First-principles data

According to HSE06, SnGeO4 (I41md) has a theoretical electronic band gap of 3.1 eV.
At the r2SCAN level, orthorhombic uranium tetraaluminide (UAl4) (Imma, orthorhombic) shows a second-order elastic constant C44 of 53.9 GPa, a second-order elastic constant C55 of 69.6 GPa and a second-order elastic constant C66 of 74.0 GPa.
According to rVV10, hexagonal DyCuGe (P63mc, hexagonal) has an a-axis lattice constant of 4.294 Å and a unit-cell parameter c of 7.258 Å. Experimentally, DyCuGe (P63mc) has a = 4.231, c = 7.179 Å (polycrystal, 300 K, powder XRD).
At the r²SCAN+rVV10 level, triclinic C6H8N10O10 (P-1, triclinic) shows a second-order elastic constant C44 of 11.7 GPa, a second-order elastic constant C55 of 20.6 GPa, a second-order elastic constant C66 of 16.9 GPa, a second-order elastic constant C14 of -9.8 GPa, a second-order elastic constant C15 of -17.1 GPa and a second-order elastic constant C16 of 16.9 GPa.
According to r2SCAN, the (10-10) facet of trigonal Sr3Fe2RuO9 (P-3m1, trigonal) (terminated by a half-occupied layer of O, with SrFeO beneath) has an average surface energy of 1.00 J/m^2 and a mean tensile surface stress τ (in-plane average) of 0.5 N/m.
At the optB88-vdW level, LiHg2TlSe4 (I-42m) shows a K0 of 35 GPa.
At the r²SCAN + SOC level, holes in the valence band of orthorhombic mercuric sulfate (HgSO4) (Pmn21, orthorhombic) shows a maximum PF/τ at 300 K of 30 ×10¹⁰ W/(m K² s), a maximum PF/τ at 600 K of 59 ×10¹⁰ W/(m K² s) and a maximum PF/τ at 900 K of 74 ×10¹⁰ W/(m K² s).
At the r²SCANh level, sylvanite AgAuTe4 shows a theoretical smallest valence-to-conduction band separation at the same k-point of 0.88 eV.
At the r²SCAN + SOC level, holes in the valence band of rhombohedral potassium hexafluoroaurate (KAuF6) (R-3m, rhombohedral) (remark: The holes are so heavy that they may hop rather than move in bands, which the calculation assumes) shows a maximum PF/τ at 300 K of 7.4 ×10¹⁰ W/(m K² s), a maximum PF/τ at 600 K of 5.0 ×10¹⁰ W/(m K² s) and a maximum PF/τ at 900 K of 3.8 ×10¹⁰ W/(m K² s).
At the r²SCAN+rVV10 shifted to the HSE06 gap level, triclinic C10H24CdCl2N4S2 (P-1, triclinic) shows a long-wavelength refractive index of 1.70, a high-frequency dielectric constant ε∞ of 2.89, an index of refraction n for 589 nm light of 1.73, an optical anisotropy Δn in the long-wavelength limit of 0.245, a double refraction for 589 nm light of 0.275 and a νd of 34.
According to SCAN+rVV10, tetragonal LaIr2B2N (I4/mmm, tetragonal) has a DOS within ~0.2 eV of EF of 0.180 states/eV per atom.
At the r2SCAN level, orthorhombic La2Au3Si (Fmmm, orthorhombic) shows an occupation n_5d per La atom of 2.1, a centre of gravity of the occupied La 5d states with respect to the Fermi energy of -2.73 eV, an occupation n_4f per La atom of 0.2, a centre of gravity of the occupied La 4f states with respect to the Fermi energy of -2.11 eV, an occupation n_5d per Au atom of 9.6 and a centre of gravity of the occupied Au 5d states with respect to the Fermi energy of -4.96 eV.
At the r²SCAN+rVV10 level, monoclinic K3Sm2YSe6 (C2/m, monoclinic) (remark: 4f levels left out) shows an E_hull of 1 meV atom⁻¹ and a D_calc of 4.64 g/cc.
At the r²SCAN+rVV10 level, monoclinic C13H23BN2 (P21, monoclinic) shows an E_hull of 170 meV atom⁻¹, an atomization energy per atom of 4.46 eV/atom and a D_calc of 1.25 g/cc.
According to LDA, monoclinic RbAsS2 (Cc, monoclinic) (remark: doubtful) has a hole effective mass (harmonic mean over directions) of 2.004 m0.
According to r2SCAN, SrCaRhP (Amm2) has a mean atomic volume of 24 Å³ per atom.
At the PBEsol level, trigonal RbHgScF6 (P312, trigonal) (uniaxial strain ∥ [11-20]: +2.4%, transverse dimensions constant) shows a minimum optical phonon frequency ω_min at the Γ point (imaginary modes negative) of 54.61 1/cm, an average high-frequency dielectric constant of 2.246 and a direction-averaged n(0) of 1.499.
According to r2SCAN, orthorhombic Nd3Si2O8Cl (Pnma, orthorhombic) (remark: 4f levels left out) has an E_hull of 0.0 meV atom⁻¹ and a D_calc of 5.27 g/cc.
At the r²SCAN+rVV10 level, a neutral I-on-Te antisite (ITe) in tetragonal Cs2TeCl4I2 (I4/mmm, tetragonal) (36-atom supercell) shows a theoretical energy separation between the highest filled and lowest empty states of 0.510 eV.
At the r²SCAN+rVV10 level, the trigonal CaZn2P2(10-11)/orthorhombic MoO3(100) interface shows an ideal work of separation (W_sep) of 0.866 J/m^2, a shortest film–substrate distance of 2.05 Å and an interface dipole (ID) of -2.55 eV.
At the HSE06 level, the (0001) facet of hexagonal tungsten sulfoselenide (WSeS) (P-6m2, hexagonal) (Se-terminated, with W beneath, from the bulk band edges) shows a surface electron affinity (EA) of 4.1 eV.
At the PET-OMat-S (machine-learned potential) level, tetragonal MnAlPb (P4/nmm, tetragonal) shows a minimum optical phonon frequency ω_min at the Γ point (imaginary modes negative) of 59.07 1/cm.
At the r2SCAN level, monoclinic NaC2O2 (P21/c, monoclinic) shows a F_vib including zero-point energy at 50 K of 109 meV atom⁻¹, a F_vib including zero-point energy at 100 K of 107 meV atom⁻¹, a F_vib including zero-point energy at 200 K of 98 meV atom⁻¹, a F_vib including zero-point energy at 298 K of 83 meV atom⁻¹, a F_vib including zero-point energy at 600 K of 6 meV atom⁻¹ and a F_vib including zero-point energy at 1000 K of -143 meV atom⁻¹.
At the r²SCAN+rVV10 level, amorphous silicon boron oxynitride (Si0.53B0.47O0.775N0.66) (remark: a learned potential made the glass) shows a material density of 2.321 g/cc, a modulus of elasticity in tension of 100.012 GPa, a mean cation coordination number of 3.508, an avg. bond length of 1.580 Å and an energy of formation ΔEf of -1.841 eV/atom.
At the HSE06 level, orthorhombic Ag2HgSnSe4 (Pmn21, orthorhombic) shows a theoretical electronic band gap of 0.4 eV.
At the PET-MAD-S 1.6 (machine-learned potential) level, hexagonal CuAu3 (P63/mmc, hexagonal) shows a ΔHf of 0.0 eV/atom. In experiments on CuAu3 (phase not stated), the formation enthalpy is -16.1 kJ/mol, or -0.0417 eV/atom (298 K).
According to HSE06 + SOC, holes in the valence band of tetragonal Ta3Ga2 (P4/mbm, tetragonal) has a Seebeck coefficient S at T = 600 K and doping concentration 1e+18 cm⁻³ of 15 μV K⁻¹, a Seebeck coefficient S at T = 600 K and doping concentration 1e+19 cm⁻³ of 15 μV K⁻¹, a Seebeck coefficient S at T = 600 K and doping concentration 1e+20 cm⁻³ of 15 μV K⁻¹ and a Seebeck coefficient S at T = 600 K and doping concentration 1e+21 cm⁻³ of 13 μV K⁻¹.
At the r²SCAN+rVV10 level, orthorhombic Cs2RbTlBi2 (Ibam, orthorhombic) shows a mean atomic volume of 47 Å³ per atom.
According to r2SCAN, the (10-2) facet of monoclinic MgSi (P21/m, monoclinic) has a work function of 3.1 eV.
At the r2SCAN level, monoclinic Ag6Au5 (C2/m, monoclinic) shows a mean Bader effective charge QB of Ag of 0.18 e and a mean Bader effective charge QB of Au of -0.21 e.
At the r²SCAN+rVV10 level, orthorhombic In3Sb (Pmmm, orthorhombic) shows an Im ε_inter at ħω = 3 eV of 9.1 and an Im ε_inter at ħω = 5 eV of 1.9.
At the r2SCAN level, Fe at the Mo position (Fe_Mo) (next to 2 Mo and 6 V) in rhombohedral V3Mo4 (R-3, rhombohedral) (site fraction 1/16) shows a DOS within ~0.4 eV of EF of 0.651 states/eV per atom.